First-principles data

[DFT-PBEsol] rhombohedral RbZn4P2Bi (space group R-3m), at the lattice parameters of RbCd4P2Bi (remark: without LO-TO splitting): maximum zone-center phonon frequency (no LO-TO splitting) = 286 cm^-1
[SevenNet-l3i5 (machine-learned potential)] orthorhombic Mn3Cu2Zn3 (space group Immm) (remark: without LO-TO splitting): maximum zone-center phonon frequency (no LO-TO splitting) = 265 cm^-1
[DFT-r2SCAN] Zn4Se3Te (space group R3m) (remark: without LO-TO splitting): maximum zone-center phonon frequency (no LO-TO splitting) = 235 cm^-1
[DFT-PBEsol] L12-ordered CrPt3, (001)-plane biaxial strain: -1.5% (remark: without LO-TO splitting): maximum zone-center phonon frequency (no LO-TO splitting) = 218 cm^-1
[DFT-PBEsol] orthorhombic Ba2Bi2O5 (space group Ima2) (remark: without LO-TO splitting): maximum zone-center phonon frequency (no LO-TO splitting) = 562 cm^-1
[DFT-PBEsol] trigonal GeSi5 (space group P-3m1), uniaxial [0001] strain of +2% (remark: without LO-TO splitting): maximum zone-center phonon frequency (no LO-TO splitting) = 497 cm^-1
[DFT-r2SCAN] Ga2O3 (space group R-3) (remark: without LO-TO splitting): maximum zone-center phonon frequency (no LO-TO splitting) = 691 cm^-1; vs experiment: Ga2O3 (monoclinic beta, C2/m): highest zone-centre phonon = 766.9 cm⁻¹ (single crystal, 293 K, polarized micro-Raman)
[PET-OMAD-S+D3(BJ) (machine-learned potential)] Ti2Sn3S7Se3 (space group P3m1), +1.5% uniaxial strain along [11-20], other dimensions held (remark: without LO-TO splitting): maximum zone-center phonon frequency (no LO-TO splitting) = 362 cm^-1